Computed values

At the DFT (PBEsol) level, AlIn<sub>4</sub>P<sub>4</sub>As (I-4m2, No. 119) (at 1 GPa) shows an average volume per atom of 24 Å3/atom.
According to r2SCAN+U, Pt<sub>2</sub>Ni<sub>4</sub>O<sub>9</sub> (P-3c1, No. 165) has an average volume per atom of 10 Å3/atom.
When C8H10N2 (P21/c) is measured, the volume is 9.35 Å³/atom (295 K, diffraction). According to r2SCAN+rVV10, C<sub>8</sub>H<sub>10</sub>N<sub>2</sub> (P2<sub>1</sub>/c, No. 14) has an average volume per atom of 8 Å3/atom.
According to DFT (PBEsol), SnSi4 (I-4m2) (+2% biaxial strain in the (001) plane) has an average volume per atom of 23 Å3/atom.